Q: What does HSE03 give for orthorhombic BAl2P3 (Immm)?
A: The atomic volume is 13.9 Å^3/atom.

Q: What does r²SCAN give for orthorhombic Ni5Pt6Zn (Cmmm)?
A: The atomic volume is 13.3 Å^3/atom.

Experimentally, Na2O (Fm-3m) has a volume of 14.25 Å³/atom (diffraction).
Q: What does r²SCAN give for orthorhombic sodium oxide (Na2O) (Pnma)?
A: The atomic volume is 12.8 Å^3/atom.

In the lab, unstrained SiO2 (Cc) shows a volume of 14.74 Å³/atom (diffraction).
Q: What does non-SCC DFTB (tight binding) give for monoclinic silica (SiO2) (Cc) (biaxially strained by +1.5% in the (001) plane)?
A: The atomic volume is 14.7 Å^3/atom.